First-principles data

We ran DFT-r2SCAN on HfGa2-type TiAl2 (remark: without LO-TO splitting) and found that its highest-frequency Γ mode without LO–TO splitting is 371 cm^-1.
When cubic RhPdCuAl (F-43m) is calculated with optB88-vdW (remark: without LO-TO splitting), the highest-frequency Γ mode without LO–TO splitting is 265 cm^-1.
In experiments on unstrained WP2 (Cmc21), the highest zone-centre phonon is 550 cm⁻¹ (single crystal, Raman scattering). When beta-tungsten diphosphide (-2% isotropic strain within the (100) plane) is calculated with DFT-r2SCAN (remark: without LO-TO splitting), the highest-frequency Γ mode without LO–TO splitting is 575 cm^-1.
We ran PET-OMat-S+D3(BJ) (machine-learned potential) on rhombohedral Na2PtI6 (R-3) (-3% strain applied along the [11-20] axis) (remark: without LO-TO splitting) and found that its highest-frequency Γ mode without LO–TO splitting is 175 cm^-1.
We ran PET-OMAD-S (machine-learned potential) on triclinic GaSbSSe3 (P1) (remark: without LO-TO splitting) and found that its highest-frequency Γ mode without LO–TO splitting is 339 cm^-1.
We ran DFT-r2SCAN on BaPtGe3 (I4mm) (remark: without LO-TO splitting) and found that its highest-frequency Γ mode without LO–TO splitting is 208 cm^-1.
When monoclinic CsInI2 (C2/c) is calculated with PET-OMat-S (machine-learned potential) (remark: without LO-TO splitting), the highest-frequency Γ mode without LO–TO splitting is 73 cm^-1.
We ran DFT-r2SCAN on tetragonal ordered Hg0.6Zn0.4Te (I-4m2) (+1.2% strain applied along the [001] axis) (remark: without LO-TO splitting) and found that its highest-frequency Γ mode without LO–TO splitting is 180 cm^-1.
We ran DFT-r2SCAN on B20 ruthenium monosilicide (biaxially strained by -3% in the (111) plane, cell otherwise fixed) (remark: without LO-TO splitting) and found that its highest-frequency Γ mode without LO–TO splitting is 487 cm^-1.
We ran DFT-HSE06 on orthorhombic In3AlPSb3 (Amm2) (keeping the In3AlAsSb3 lattice) (remark: without LO-TO splitting) and found that its highest-frequency Γ mode without LO–TO splitting is 319 cm^-1.
We ran DFT-PBEsol on trigonal MgZn2S3 (P3m1) (remark: without LO-TO splitting) and found that its highest-frequency Γ mode without LO–TO splitting is 379 cm^-1.
When orthorhombic TiTaCo2Si2 (Amm2) is calculated with MACE-MPA-0 (machine-learned potential) (remark: doubtful: it relaxed to a cell whose proportions differ from the given one's by over 8%; without LO-TO splitting), the highest-frequency Γ mode without LO–TO splitting is 372 cm^-1.